Calculated properties

Compound	Space group	System	Method	Mean atomic volume [Å^3/atom]	expt.
Nb5GaSi2	I4/mcm	-	r²SCAN	16.4	-
tetragonal Eu2O2Te	I4/mmm	-	r²SCAN	21.2	volume = 19.88 Å³/atom (diffraction)
Ca2Zn5Al	Cmcm	-	r²SCAN	19.8	-
RbUTe2Cl	P21/m	-	r2SCAN+rVV10	37.7	-
Sc2InO	P63/mmc	-	r²SCAN	16.8	-
orthorhombic MgIn3ON3	Pmc2_1	-	r2SCAN+rVV10	14.7	-
cubic Fr2CdFe(CN)6	Fm-3m	-	r²SCAN	19.3	-
tetragonal YCr2Ga2	I4/mmm	-	PET-OMat-S (machine-learned potential)	16.8	-
orthorhombic Fe2CoSi	Immm	-	r²SCAN	11.1	-
triclinic TaSb2	P-1	-	PET-MAD-S 1.6 (machine-learned potential)	22.7	-
orthorhombic YTeBr	Pmmn	-	LDA	32.2	-
rhombohedral Cs2ScPu3O12	R-3m	-	r²SCAN	17.9	-
monoclinic Cd6S2SeTe3	Cm	under biaxial strain of -2% in the (001) plane	r²SCAN	30.2	-
MnFe5Ni2	Pmmm	-	r²SCAN	11.8	-
KNaTe	Pnma	-	r2SCAN+rVV10	33.2	volume = 33.78 Å³/atom (diffraction)
schneiderhöhnite (Fe4As5O13)	-	-	r2SCAN+U	13.7	volume = 13.43 Å³/atom (diffraction)